Calculated properties

Calculations on TaF5 (tantalum pentafluoride) in I4/m, #87 with r2SCAN+D3(BJ) yield a lowest zone-center optical phonon frequency (negative if imaginary) of -95.23 cm^-1, a relative permittivity εr (electronic contribution, averaged over directions) of 2.331, a polarization-averaged long-wavelength refractive index of 1.527 and a signed birefringence (nε − nω) of -0.023.

Calculations on InAlNSb in R3m (on the lattice of InGaNSb) with DFT (PBEsol) (remark: doubtful) yield a phonon contribution to the basal-plane electrical resistivity at 300 K of 36.08 micro-ohm cm, a phonon-limited resistivity along the c axis at 300 K of 58.97 micro-ohm cm, a dimensionless electron–phonon coupling λel-ph of 0.385 and an electron MFP at 300 K of 9.358 nm.

Calculations on 2H-tungsten sulfoselenide with hybrid DFT (HSE06) yield a calculated Eg (direct) of 2.17 eV. Experiment gives WSeS (alloy, P63/mmc) an optical gap of 1.77 eV (1 layer, micro-photoluminescence peak).

Calculations on rutile tantalum dioxide (at 6 GPa) with DFT (PBEsol) yield an atomic volume of 11.4 Å^3/atom. Measurements on TaO2 (I41/a) at ambient pressure find a volume of 11.31 Å³/atom (diffraction).